{"compound": "HfNi2Si2", "space_group": "I4/mmm", "method": "optPBE-vdW", "density of states within about 0.4 eV of the Fermi level [states/eV per atom]": 0.560}
{"compound": "Pd2B", "space_group": "Pnnm", "system": "point defect Ti_Pd, substituted fraction x = 1/16", "method": "TM", "density of states within about 0.4 eV of the Fermi level [states/eV per atom]": 0.335}
{"compound": "BaLaZn3In", "space_group": "P3m1", "method": "r2SCAN+SOC", "density of states within about 0.4 eV of the Fermi level [states/eV per atom]": 0.665}
{"compound": "Mo3VS4Te4", "space_group": "Imm2", "system": "point defect Vac_Te^× (next to 1 Mo and 2 V), 24 atoms per supercell", "method": "rVV10", "density of states within about 0.4 eV of the Fermi level [states/eV per atom]": 0.367, "spin polarisation near the Fermi level [%]": 6.80, "net spin moment of the cell [μB]": 0.913, "largest spin moment on one atom [μB]": 0.320}
{"compound": "Zr4GaB", "space_group": "P4/mcc", "system": "at the lattice parameters of Ta4GaB", "method": "PBEsol", "remark": "doubtful: the average over energy may be far from the value at the Fermi level itself, and can even change the other way", "density of states within about 0.4 eV of the Fermi level [states/eV per atom]": 0.856}
{"compound": "Zr5SSe5Te4", "space_group": "P3m1", "method": "TM", "density of states within about 0.4 eV of the Fermi level [states/eV per atom]": 0.283}
{"compound": "NbMo15", "space_group": "Pm-3m", "method": "optB86b-vdW", "density of states within about 0.4 eV of the Fermi level [states/eV per atom]": 0.616}
{"compound": "HfTi3C2N2", "space_group": "P4/mmm", "method": "LDA", "density of states within about 0.4 eV of the Fermi level [states/eV per atom]": 0.316}
{"compound": "δ-AuSn", "system": "point defect Na_Sn, substituted fraction x = 1/16", "method": "LDA", "density of states within about 0.4 eV of the Fermi level [states/eV per atom]": 0.345}
{"compound": "orthorhombic MnCoGe", "system": "under +3.38% shear between [100] and [001]", "method": "r²SCAN", "density of states within about 0.4 eV of the Fermi level [states/eV per atom]": 0.356, "spin polarisation near the Fermi level [%]": -8.73, "largest spin moment on one atom [μB]": 3.449, "experimental value": "unstrained MnCoGe (Pnma): ordered moment = 3.54 μB (for Mn, 1.2 K, neutron powder diffraction)"}
{"compound": "MgSn2O3", "space_group": "Pmm2", "system": "on the lattice of MgZn2O3", "method": "WC", "density of states within about 0.4 eV of the Fermi level [states/eV per atom]": 0.194}
{"compound": "Y2Sc4P2As3Sb", "space_group": "Cm", "method": "r2SCAN+SOC", "density of states within about 0.4 eV of the Fermi level [states/eV per atom]": 0.119}
{"compound": "BaMg2AuAg", "space_group": "I4mm", "system": "Sr substituting for Ba, 1 in 5", "method": "HSEsol", "density of states within about 0.4 eV of the Fermi level [states/eV per atom]": 0.449}
{"compound": "TiNbGa6", "space_group": "P4/mmm", "method": "AM05", "density of states within about 0.4 eV of the Fermi level [states/eV per atom]": 0.259}
{"compound": "Zr2PdCu3In2", "space_group": "P-4m2", "system": "point defect Zn_In, substituted fraction x = 1/8", "method": "r²SCAN", "density of states within about 0.4 eV of the Fermi level [states/eV per atom]": 0.291}
{"compound": "Ba2MgAg2", "space_group": "P4/mbm", "system": "point defect Al_Mg, substituted fraction x = 1/6", "method": "r2SCAN+SOC", "density of states within about 0.4 eV of the Fermi level [states/eV per atom]": 0.665}
{"compound": "SrLaSi3", "space_group": "Cmcm", "system": "point defect V_Si^× (site 2 of 3), 30 atoms per supercell", "method": "OFR2", "density of states within about 0.4 eV of the Fermi level [states/eV per atom]": 0.477}
{"compound": "VB (vanadium monoboride)", "space_group": "Pnma", "system": "point defect Vac_V^×, 32 atoms per supercell", "method": "r²SCAN", "density of states within about 0.4 eV of the Fermi level [states/eV per atom]": 0.365}
{"compound": "Ta5Ti3C4", "space_group": "Cm", "method": "PBEsol", "density of states within about 0.4 eV of the Fermi level [states/eV per atom]": 0.639, "highest zone-centre vibration of the computed cell [cm⁻¹]": 722.6}
{"compound": "TiNiPt2AlGa", "space_group": "Pmm2", "system": "2/2 SL", "method": "r2SCAN+rVV10", "density of states within about 0.4 eV of the Fermi level [states/eV per atom]": 0.634}
{"compound": "NbSn3S2Se6", "space_group": "P2/m", "system": "-1% uniaxial strain along [001]", "method": "r2SCAN+rVV10", "density of states within about 0.4 eV of the Fermi level [states/eV per atom]": 0.225, "energy relative to the unstrained cell [meV/atom]": 0.874, "uniaxial stress, positive in tension [GPa]": -1.076}
{"compound": "Mg2TiGa", "space_group": "P4/mmm", "system": "point defect Xe_i^×, 32 atoms per supercell", "method": "r2SCAN+rVV10", "density of states within about 0.4 eV of the Fermi level [states/eV per atom]": 0.548}
{"compound": "Pt4ZrSTe9", "space_group": "Cm", "system": "on the lattice of Hf4ZrSTe9", "method": "HSE06", "density of states within about 0.4 eV of the Fermi level [states/eV per atom]": 0.193}
{"compound": "Hf2TlC", "space_group": "P63/mmc", "system": "Sn substituting for Tl, 1 in 8", "method": "r2SCAN+SOC", "density of states within about 0.4 eV of the Fermi level [states/eV per atom]": 0.242}
{"compound": "YRhAl5", "space_group": "P4/mmm", "method": "r2SCAN+rVV10", "remark": "doubtful", "density of states within about 0.4 eV of the Fermi level [states/eV per atom]": 0.228}
{"compound": "ScAgCuAl", "space_group": "F-43m", "method": "LDA", "density of states within about 0.4 eV of the Fermi level [states/eV per atom]": 0.411}
{"compound": "Nb9Mo7", "space_group": "Pm-3m", "method": "vdW-DF3-opt1", "density of states within about 0.4 eV of the Fermi level [states/eV per atom]": 0.764}
{"compound": "Cd6S2SeTe3", "space_group": "C2/m", "method": "revTPSS", "density of states within about 0.4 eV of the Fermi level [states/eV per atom]": 0.249}
{"compound": "La8As3Se5", "space_group": "R-3m", "method": "HSE06", "density of states within about 0.4 eV of the Fermi level [states/eV per atom]": 0.388}
{"compound": "Hf3Ti5C2N4", "space_group": "P1", "method": "BEEF-vdW", "density of states within about 0.4 eV of the Fermi level [states/eV per atom]": 0.369}
{"compound": "TaPd5", "space_group": "C2/m", "method": "LAK", "density of states within about 0.4 eV of the Fermi level [states/eV per atom]": 0.484}
{"compound": "Ir8Li3ZnGe4", "space_group": "I4/mmm", "system": "at the lattice parameters of Co8Li3ZnGe4", "method": "HSE06", "density of states within about 0.4 eV of the Fermi level [states/eV per atom]": 0.134}